Simulation summary

BaIr2Al9 intermetallic [P6/mmm], element: Al
functional: PBEsol, harmonic
ratio of the lowest phonon gap's upper edge to its lower (1 if there is no gap) by PBEsol: 1.68
zero-point energy by PBEsol: 39.8 meV per atom
vibrational entropy at 298 K by PBEsol: 355 J/(mol K)
mean frequency of Al's vibrations by PBEsol: 247 cm⁻¹
mean force constant of Al by PBEsol: 117 N/m
root-mean-square displacement of Al along one axis at 0 K by PBEsol: 0.0564 Å

rock-salt strontium sulfide (SrS)
functional: PET-OMAD-S (machine-learned potential)
mean linear thermal expansion coefficient at 300 K: 14.33 10⁻⁶/K
mean Grüneisen parameter at 300 K: 1.501
heat capacity at constant pressure at 300 K: 48.26 J/(mol K)
entropy at 298.15 K: 68.86 J/(mol K)
observed: linear thermal expansion coefficient = 14 10⁻⁶/K (rock salt, 298 K), heat capacity = 48.7 J/(mol K) (298 K), standard entropy = 71.1 J/(mol K) (298 K)

LuCdIn2 intermetallic [P4/mmm], element: Cd
functional: r2SCAN, harmonic
ratio of the lowest phonon gap's upper edge to its lower (1 if there is no gap) by r2SCAN: 1
zero-point energy by r2SCAN: 17.9 meV per atom
vibrational entropy at 298 K by r2SCAN: 182.4 J/(mol K)
mean frequency of Cd's vibrations by r2SCAN: 88 cm⁻¹
mean force constant of Cd by r2SCAN: 55 N/m
root-mean-square displacement of Cd along one axis at 0 K by r2SCAN: 0.0431 Å

BaScGeH [P-6m2]
functional: PBEsol
entropy at 298.15 K: 118.96 J/(mol K)

Ca3CdO4 [Pm-3m]
functional: PET-OMAD-S (machine-learned potential)
mean linear thermal expansion coefficient at 300 K: 12.72 10⁻⁶/K
mean Grüneisen parameter at 300 K: 1.654
heat capacity at constant pressure at 300 K: 175.44 J/(mol K)
entropy at 298.15 K: 183.36 J/(mol K)

cubic perovskite cesium calcium fluoride (CsCaF3) [Pm-3m]
functional: PBEsol, harmonic, at constant volume
harmonic heat capacity at 298 K by PBEsol: 114.5 J/(mol K)

francium strontium antimonide FrSrSb [P4/nmm]
functional: r2SCAN+rVV10, harmonic, at constant volume
harmonic heat capacity at 298 K by r2SCAN: 73.8 J/(mol K)

rock-salt CaS [Fm-3m], at 4 GPa
functional: PBEsol
mean linear thermal expansion coefficient at 300 K: 10.24 10⁻⁶/K
mean Grüneisen parameter at 300 K: 1.344
heat capacity at constant pressure at 300 K: 45.86 J/(mol K)
entropy at 298.15 K: 52.22 J/(mol K)
observed: CaS (B1, Fm-3m) at ambient pressure: standard entropy = 56.5 J/(mol K) (298 K); CaS (Fm-3m) at ambient pressure: heat capacity = 47.4 J/(mol K) (300 K); CaS (rock salt, Fm-3m) at ambient pressure: linear thermal expansion coefficient = 17 10⁻⁶/K (298 K)

wurtzite zinc selenide (ZnSe)
functional: PBEsol
entropy at 298.15 K: 72.80 J/(mol K)
observed: ZnSe (cubic, F-43m): standard entropy = 71.1 J/(mol K) (298 K)

beryllium chromate (BeCrO4) [I-4]
functional: PET-MAD, harmonic (on a structure that the potential relaxed and DFT didn't)
ratio of the lowest phonon gap's upper edge to its lower (1 if there is no gap) by a learned potential: 1.35
zero-point energy by a learned potential: 88.9 meV per atom
vibrational entropy at 298 K by a learned potential: 102.0 J/(mol K)
harmonic heat capacity at 298 K by a learned potential: 97.8 J/(mol K)

titanium aluminum boride Ti3AlB [Pm-3m]
functional: PBEsol
lowest optical phonon at the zone centre (negative if imaginary): 198.0 cm⁻¹
mean linear thermal expansion coefficient at 300 K: 6.390 10⁻⁶/K
mean Grüneisen parameter at 300 K: 1.148
heat capacity at constant pressure at 300 K: 105.10 J/(mol K)
entropy at 298.15 K: 115.50 J/(mol K)

O6 Pb2 Te1 Zn1 [R3], element: Te
functional: PBEsol, harmonic
ratio of the lowest phonon gap's upper edge to its lower (1 if there is no gap) by PBEsol: 1.03
zero-point energy by PBEsol: 50.3 meV per atom
vibrational entropy at 298 K by PBEsol: 284 J/(mol K)
harmonic heat capacity at 298 K by PBEsol: 209 J/(mol K)
mean frequency of Te's vibrations by PBEsol: 241 cm⁻¹

potassium zirconate (K2ZrO3) [C2/m]
functional: PBEsol, harmonic
ratio of the lowest phonon gap's upper edge to its lower (1 if there is no gap) by PBEsol: 1
zero-point energy by PBEsol: 51.0 meV per atom
vibrational entropy at 298 K by PBEsol: 145.8 J/(mol K)
harmonic heat capacity at 298 K by PBEsol: 126.6 J/(mol K)

As3 P1 Y4 [Pm-3m]
functional: PET-OMAD-S (machine-learned potential)
mean linear thermal expansion coefficient at 300 K: 7.006 10⁻⁶/K
mean Grüneisen parameter at 300 K: 1.045
heat capacity at constant pressure at 300 K: 189.92 J/(mol K)
entropy at 298.15 K: 262.88 J/(mol K)

Zn7Al [Fm-3m]
functional: PBEsol, harmonic
ratio of the lowest phonon gap's upper edge to its lower (1 if there is no gap) by PBEsol: 1.18
zero-point energy by PBEsol: 23.7 meV per atom
vibrational entropy at 298 K by PBEsol: 319.2 J/(mol K)
harmonic heat capacity at 298 K by PBEsol: 192.0 J/(mol K)

rock-salt lithium chloride (LiCl) [Fm-3m]
functional: PET-OMAD-S (machine-learned potential)
mean linear thermal expansion coefficient at 300 K: 46.69 10⁻⁶/K
mean Grüneisen parameter at 300 K: 2.077
heat capacity at constant pressure at 300 K: 49.96 J/(mol K)
entropy at 298.15 K: 58.04 J/(mol K)
observed: linear thermal expansion coefficient = 43.7 10⁻⁶/K (NaCl structure, 300 K, dilatometer), Grüneisen parameter = 1.52 (298 K, thermal expansion), heat capacity = 12 cal/(mol K) (298 K), standard entropy = 59.29 J/(mol K) (NaCl type, 298 K)

hafnium silicon selenide (HfSiSe) [P4/nmm]
functional: PBEsol, harmonic
ratio of the lowest phonon gap's upper edge to its lower (1 if there is no gap) by PBEsol: 1
zero-point energy by PBEsol: 38.1 meV per atom
vibrational entropy at 298 K by PBEsol: 86.7 J/(mol K)

AlB2-type hafnium diboride (HfB2) [P6/mmm]
functional: PBEsol
mean linear thermal expansion coefficient at 300 K: 4.680 10⁻⁶/K
mean Grüneisen parameter at 300 K: 1.365
heat capacity at constant pressure at 300 K: 48.30 J/(mol K)
entropy at 298.15 K: 41.31 J/(mol K)
observed: linear thermal expansion coefficient = 5.7 10⁻⁶/K, heat capacity = 11.89 cal/(mol K) (293 K), standard entropy = 10.2 cal/(mol K) (298 K)

Os1 S1 Sb1 [P2_1/c], element: Sb
functional: r2SCAN, harmonic
ratio of the lowest phonon gap's upper edge to its lower (1 if there is no gap) by r2SCAN: 1.27
zero-point energy by r2SCAN: 41.6 meV per atom
vibrational entropy at 298 K by r2SCAN: 81.6 J/(mol K)
mean frequency of Sb's vibrations by r2SCAN: 168 cm⁻¹
mean force constant of Sb by r2SCAN: 221 N/m
root-mean-square displacement of Sb along one axis at 0 K by r2SCAN: 0.0304 Å

D022 VNi3 [I4/mmm]
functional: PBEsol
lowest optical phonon at the zone centre (negative if imaginary): 214.0 cm⁻¹
mean linear thermal expansion coefficient at 300 K: 9.539 10⁻⁶/K
thermal expansion coefficient across the c axis at 300 K: 8.054 10⁻⁶/K
thermal expansion coefficient along the c axis at 300 K: 12.51 10⁻⁶/K
mean Grüneisen parameter at 300 K: 1.923
heat capacity at constant pressure at 300 K: 94.60 J/(mol K)

zirconium titanium nitride ZrTiN2 [P4/mmm]
functional: PET-OMAD-S (machine-learned potential)
mean linear thermal expansion coefficient at 300 K: 8.168 10⁻⁶/K
mean Grüneisen parameter at 300 K: 2.099
heat capacity at constant pressure at 300 K: 78.00 J/(mol K)
entropy at 298.15 K: 71.28 J/(mol K)

NaBa3SbO6 [R-3c]
functional: a learned potential, harmonic, at constant volume, on a structure that the potential relaxed and DFT didn't
harmonic heat capacity at 298 K by a learned potential: 230 J/(mol K)

Ge1 Si1 [P3m1]
functional: PBEsol
entropy at 298.15 K: 51.46 J/(mol K)

Li2AuSn intermetallic [F-43m]
functional: PBEsol
lowest optical phonon at the zone centre (negative if imaginary): 116.4 cm⁻¹
mean linear thermal expansion coefficient at 300 K: 20.27 10⁻⁶/K
mean Grüneisen parameter at 300 K: 1.760
heat capacity at constant pressure at 300 K: 94.44 J/(mol K)
entropy at 298.15 K: 135.68 J/(mol K)

rock-salt YSe [Fm-3m]
functional: PET-OMAD-S (machine-learned potential)
mean linear thermal expansion coefficient at 300 K: 9.701 10⁻⁶/K
mean Grüneisen parameter at 300 K: 1.302
heat capacity at constant pressure at 300 K: 48.24 J/(mol K)
entropy at 298.15 K: 72.60 J/(mol K)

TiCuAl intermetallic [P3m1]
functional: PET-OMAD-S (machine-learned potential)
lowest optical phonon at the zone centre (negative if imaginary): 101.0 cm⁻¹
mean linear thermal expansion coefficient at 300 K: 17.52 10⁻⁶/K
thermal expansion coefficient across the c axis at 300 K: 25.12 10⁻⁶/K
thermal expansion coefficient along the c axis at 300 K: 2.311 10⁻⁶/K
mean Grüneisen parameter at 300 K: 2.132
heat capacity at constant pressure at 300 K: 71.49 J/(mol K)

Se2 Sn3 Te1 [P-3m1]
functional: PBEsol
lowest optical phonon at the zone centre (negative if imaginary): 30.28 cm⁻¹
mean linear thermal expansion coefficient at 300 K: 20.99 10⁻⁶/K
thermal expansion coefficient across the c axis at 300 K: 22.09 10⁻⁶/K
thermal expansion coefficient along the c axis at 300 K: 18.80 10⁻⁶/K
mean Grüneisen parameter at 300 K: 2.264
heat capacity at constant pressure at 300 K: 153.60 J/(mol K)

lithium lutetium oxide LiLuO2 [I4_1/amd], element: Li
functional: r2SCAN, harmonic
ratio of the lowest phonon gap's upper edge to its lower (1 if there is no gap) by r2SCAN: 1
zero-point energy by r2SCAN: 55.6 meV per atom
vibrational entropy at 298 K by r2SCAN: 91.6 J/(mol K)
harmonic heat capacity at 298 K by r2SCAN: 82.0 J/(mol K)
mean frequency of Li's vibrations by r2SCAN: 279 cm⁻¹
root-mean-square displacement of Li along one axis at 298 K by r2SCAN: 0.167 Å

In3 N1 P2 [I-4m2]
functional: PBEsol
lowest optical phonon at the zone centre (negative if imaginary): 55.76 cm⁻¹
mean linear thermal expansion coefficient at 300 K: 4.727 10⁻⁶/K
mean Grüneisen parameter at 300 K: 0.686
heat capacity at constant pressure at 300 K: 132.24 J/(mol K)
entropy at 298.15 K: 179.88 J/(mol K)

Ru2 S1 Se4 Zn1 [Pca2_1]
functional: r2SCAN, harmonic
ratio of the lowest phonon gap's upper edge to its lower (1 if there is no gap) by r2SCAN: 1
zero-point energy by r2SCAN: 38.4 meV per atom
vibrational entropy at 298 K by r2SCAN: 224.0 J/(mol K)

aluminum chromium oxide Al3CrO6 [R3]
functional: r2SCAN+U, quasi-harmonic to first order, at constant pressure
heat capacity at constant pressure at 300 K by r2SCAN+U: 165 J/(mol K)

AgMo3 [Pm-3m]
functional: PET-OMAD-S (machine-learned potential)
lowest optical phonon at the zone centre (negative if imaginary): 133.8 cm⁻¹
mean linear thermal expansion coefficient at 300 K: 10.13 10⁻⁶/K
mean Grüneisen parameter at 300 K: 2.755
heat capacity at constant pressure at 300 K: 96.68 J/(mol K)
entropy at 298.15 K: 133.00 J/(mol K)